1. NdAlGe2O7 [P21/c], at 600 K: r2SCAN meta-GGA κ_L along a 3.0 W/m·K, lattice thermal conductivity κ_l in the b direction 3.9 W/m·K, phonon thermal conductivity parallel to c 2.9 W/m·K
2. Co2BC [Amm2]: r2SCAN meta-GGA total magnetic moment per atom 0.00 μB per atom
3. monoclinic lanthanum aluminum oxide [P21/m]: DFT (PBEsol) bulk modulus B 126 GPa [measured: LaAlO3 (R-3c): bulk modulus 195.8 GPa (average of Carpenter et al.'s measured elastic constants)]
4. monoclinic Tl4AsI7 [C2/m]: r2SCAN+rVV10 iodine 5p occupation number per atom 5.2, occupied I 5p band centre relative to the VBM -1.58 eV
5. trigonal Sn2As2Te5 [P-3m1]: mTASK (remark: doubtful: the gap is so narrow that the bands may be inverted) harmonic average of the effective mass of holes over crystal directions 0.074 mₑ
6. triclinic C26H28CoF2N4O10 [P-1]: r2SCAN+rVV10 magnetic polarization J 0.054 T
7. cubic perovskite sodium tantalum oxide: DFT (PBEsol) frequency of the lowest Γ-point optical mode (negative values denote imaginary frequencies) -41.95 1/cm, ε_∞ (isotropic average) 5.277, directionally averaged long-wavelength refractive index 2.297, optical birefringence (extraordinary minus ordinary) 0.000
8. trigonal Cu2PbSrO2Se2 [P3m1]: HSE06 hybrid DFT (remark: doubtful: it includes the strain energy of another functional's geometry) E_f -0.90 eV atom⁻¹
9. orthorhombic SnPtLa2 [Amm2]: r2SCAN meta-GGA DOS at the Fermi level 0.39 per eV per atom
10. rhombohedral MoRb3O3F3 [R3]: HSE06 hybrid DFT calculated E_gap 5.57 eV
11. monoclinic AuPt4 [C2/m]: PET-OMat-S (machine-learned potential) atomic volume 16.0 Å^3/atom
12. a-Si–Ba–Al–B–O–N (35.7 at.% Si, 2.6 at.% Ba, 2.1 at.% Al, 2.1 at.% B, 11.5 at.% O and 46 at.% N): r2SCAN+rVV10 (remark: a learned potential made the glass) longitudinal sound velocity 8.48 km s⁻¹, v_T 4.86 km s⁻¹